1. Ga2BaTe4 (space group I422, No. 97), element: Ba: PBEsol, harmonic upper bound over lower bound of the lowest phononic bandgap from DFT-PBEsol (taken as 1 without a gap) 1.25, harmonic ZPVE at the GGA-PBEsol level 20.1 meV per atom, vibrational entropy at 298 K (PBEsol) 321.3 J/(mol K), PBEsol harmonic phonon heat capacity CV at 298 K 169.4 J/(mol K), PBEsol barium phonon band center 76 1/cm
2. CdS (space group P63/mmc): PET-OMAD-S (machine-learned potential) S_298.15 78.52 J/(mol K) [experimental value: CdS (P63mc): standard entropy = 17 cal/(mol K) (298.16 K)]
3. monoclinic HfO2 (space group P21/c): DFT-PBEsol lowest optical-branch frequency at the BZ center (negative for an imaginary mode) 118.3 1/cm, coefficient of linear expansion at room temperature averaged over the three principal axes 5.439 ppm/°C, Grüneisen constant γ at room temperature 1.136, heat capacity Cp at room temperature 56.70 J/(mol K), S_298.15 54.93 J/(mol K) [experimental value: linear thermal expansion coefficient = 6.5 10⁻⁶/K (monoclinic, 273 to 673 K), heat capacity = 60.3 J/(mol K) (298.15 K, evaluated compilation), standard entropy = 59.4 J/(mol K) (monoclinic, 298 K)]
4. Ho2Ba3O6 (space group R-3c, No. 167): r2SCAN, harmonic, at constant volume Cv (r2SCAN, harmonic, T = 298 K) 241 J/(mol K)
5. rock-salt TaC, pressure: 7.5 GPa: DFT (LDA) coefficient of linear expansion at room temperature averaged over the three principal axes 4.568 ppm/°C, Grüneisen constant γ at room temperature 1.890, heat capacity Cp at room temperature 36.48 J/(mol K), S_298.15 39.82 J/(mol K) [experimental value: TaC (Fm-3m) at ambient pressure: linear thermal expansion coefficient = 6.3 10⁻⁶/K (mean), heat capacity = 36.74 J/(mol K) (298.16 K), standard entropy = 42.218 J/(mol K) (298 K)]
6. YLiS2 (space group R-3m, No. 166): DFT-PBEsol lowest optical-branch frequency at the BZ center (negative for an imaginary mode) 164.9 1/cm, coefficient of linear expansion at room temperature averaged over the three principal axes 20.49 ppm/°C, basal-plane linear expansion coefficient α⊥ at room temperature 16.04 ppm/°C, αc at room temperature 29.41 ppm/°C, Grüneisen constant γ at room temperature 1.619, heat capacity Cp at room temperature 94.40 J/(mol K)
7. Cu2YKO4 (space group P4/mmm, No. 123): r2SCAN, harmonic phonon entropy at 298 K calculated with r2SCAN 181.6 J/(mol K), lowest r2SCAN phonon frequency at zone-boundary points q = G/2 (negative if imaginary) 44 1/cm, highest optical phonon frequency at the Gamma point calculated with r2SCAN without LO/TO splitting 584 1/cm, mean phonon wavenumber at the r²SCAN level 287 1/cm, zero-point energy (r2SCAN) 53.4 meV per atom, r2SCAN imaginary soft-mode frequency (most negative value, 0 if none) 0 1/cm
8. chalcopyrite AlAgTe2: DFT-PBEsol lowest optical-branch frequency at the BZ center (negative for an imaginary mode) 32.45 1/cm, coefficient of linear expansion at room temperature averaged over the three principal axes 5.455 ppm/°C, Grüneisen constant γ at room temperature 0.625, heat capacity Cp at room temperature 94.68 J/(mol K), S_298.15 166.32 J/(mol K)